DFT results

MoSe2 (P63/mmc) | HSE06+D3 | calculated electronic band gap: 1.12 eV; vs measured: band gap = 1.08 eV (2H, 300 K, photocurrent spectroscopy)
PbGe₄ (I4̄m2), +3.6% biaxial strain in the (001) plane | SevenNet-l3i5 (machine-learned potential) | strain-induced change in total energy: 13.03 meV/atom | average in-plane normal stress (+ tensile, − compressive): 2.048 GPa